{"compound": "TiDyGe", "space_group": "No. 129", "method": "r²SCAN", "remark": "4f moments left out", "d(log moment)/d(log volume)": 0.36, "inverse volume compressibility [GPa]": 93.6}
{"compound": "GaMgF₆", "space_group": "No. 225", "method": "r²SCAN", "d(log moment)/d(log volume)": 0.03, "inverse volume compressibility [GPa]": 80.7}
{"compound": "ZnNiCe", "space_group": "No. 189", "method": "r²SCAN", "d(log moment)/d(log volume)": 9.86, "inverse volume compressibility [GPa]": 83.8}
{"compound": "Co₃MnHf₂", "space_group": "No. 166", "method": "r²SCAN", "d(log moment)/d(log volume)": 1.62, "inverse volume compressibility [GPa]": 161}
{"compound": "Zn₂Eu₂As₃", "space_group": "No. 12", "method": "r²SCAN", "d(log moment)/d(log volume)": 0.01, "inverse volume compressibility [GPa]": 58.1}
{"compound": "Ti4MoCo", "space_group": "Cmmm", "method": "r²SCAN", "d(log moment)/d(log volume)": 1.63, "inverse volume compressibility [GPa]": 131}
{"compound": "TiVAl", "space_group": "C2/m", "method": "r²SCAN", "d(log moment)/d(log volume)": 1.38, "inverse volume compressibility [GPa]": 120}
{"compound": "FeTi₆As₂", "space_group": "No. 189", "method": "r²SCAN", "d(log moment)/d(log volume)": 6.51, "inverse volume compressibility [GPa]": 137}
{"compound": "Ta5V5Ga6", "space_group": "Pm", "method": "r²SCAN", "d(log moment)/d(log volume)": 9.66, "inverse volume compressibility [GPa]": 176}
{"compound": "RhCoGe", "space_group": "No. 129", "method": "r²SCAN", "d(log moment)/d(log volume)": 0.48, "inverse volume compressibility [GPa]": 196}
{"compound": "PtPdSr₆Ba₂", "space_group": "No. 225", "method": "r²SCAN", "d(log moment)/d(log volume)": 2.34, "inverse volume compressibility [GPa]": 20.1}
{"compound": "Ga₅ZnCo₂", "space_group": "No. 84", "method": "r²SCAN", "d(log moment)/d(log volume)": 2.60, "inverse volume compressibility [GPa]": 111}
{"compound": "Cu₉Mg₂Gd", "space_group": "No. 194", "method": "r²SCAN", "d(log moment)/d(log volume)": 0.03, "inverse volume compressibility [GPa]": 111}
{"compound": "ZnIrFeTi", "space_group": "No. 119", "method": "r²SCAN", "d(log moment)/d(log volume)": 0.96, "inverse volume compressibility [GPa]": 179}
{"compound": "Ga₂CoFe₄", "space_group": "No. 166", "method": "r²SCAN", "d(log moment)/d(log volume)": 0.85, "inverse volume compressibility [GPa]": 151}
{"compound": "Ga₂ZnCa₅", "space_group": "No. 140", "method": "r²SCAN", "d(log moment)/d(log volume)": 0.25, "inverse volume compressibility [GPa]": 30.1}
{"compound": "LiYMo3O8", "space_group": "P3m1", "method": "r2SCAN+U", "d(log moment)/d(log volume)": 0.87, "inverse volume compressibility [GPa]": 121}
{"compound": "Na2MnP5O15", "space_group": "P21/m", "method": "r2SCAN+U", "d(log moment)/d(log volume)": 0.04, "inverse volume compressibility [GPa]": 35.3}
{"compound": "Fe₂Fr₃Cl₈", "space_group": "No. 12", "method": "r2SCAN+U+rVV10", "d(log moment)/d(log volume)": 0.00, "inverse volume compressibility [GPa]": 16.4}
{"compound": "In₈IrCe₂", "space_group": "No. 123", "method": "r²SCAN", "d(log moment)/d(log volume)": 0.59, "inverse volume compressibility [GPa]": 68.6, "experiment": "bulk modulus 69.4 GPa (tetragonal Ho2CoGa8 type, powder, 295 K, high-pressure x-ray diffraction)"}
{"compound": "Mn4Co3", "space_group": "R-3", "method": "r²SCAN", "d(log moment)/d(log volume)": 0.48, "inverse volume compressibility [GPa]": 169}
{"compound": "ZnLa₄Ca", "space_group": "No. 123", "method": "r²SCAN", "d(log moment)/d(log volume)": 1.45, "inverse volume compressibility [GPa]": 25.9}
{"compound": "W₄Gd₂O₁₅", "space_group": "No. 2", "method": "r²SCAN", "d(log moment)/d(log volume)": 0.01, "inverse volume compressibility [GPa]": 59.2}
{"compound": "Pd₂Rh", "space_group": "No. 139", "method": "r²SCAN", "d(log moment)/d(log volume)": 1.00, "inverse volume compressibility [GPa]": 198}
{"compound": "Ir₆FeV", "space_group": "No. 123", "method": "r²SCAN", "d(log moment)/d(log volume)": 0.65, "inverse volume compressibility [GPa]": 324}
{"compound": "Ca₂BaF₇", "space_group": "No. 12", "method": "r²SCAN", "d(log moment)/d(log volume)": 0.15, "inverse volume compressibility [GPa]": 65.4}
{"compound": "Al₈Mn₄Sm", "space_group": "No. 139", "method": "r²SCAN", "remark": "4f moments left out", "d(log moment)/d(log volume)": 1.37, "inverse volume compressibility [GPa]": 94.0}
{"compound": "MnMgP₂O₇", "space_group": "No. 2", "method": "r2SCAN+U", "d(log moment)/d(log volume)": -0.01}
{"compound": "Hf2NiPt9", "space_group": "P4/mmm", "method": "r²SCAN", "d(log moment)/d(log volume)": 1.05, "inverse volume compressibility [GPa]": 243}
{"compound": "Ga₃FeSc₄", "space_group": "No. 123", "method": "r²SCAN", "d(log moment)/d(log volume)": 1.68, "inverse volume compressibility [GPa]": 82.5}
{"compound": "Co₂TiScSb₂", "space_group": "No. 31", "method": "r²SCAN", "d(log moment)/d(log volume)": 14.0, "inverse volume compressibility [GPa]": 129}
{"compound": "IrNiAgF₆", "space_group": "No. 163", "method": "r2SCAN+U", "d(log moment)/d(log volume)": 0.01, "inverse volume compressibility [GPa]": 50.6}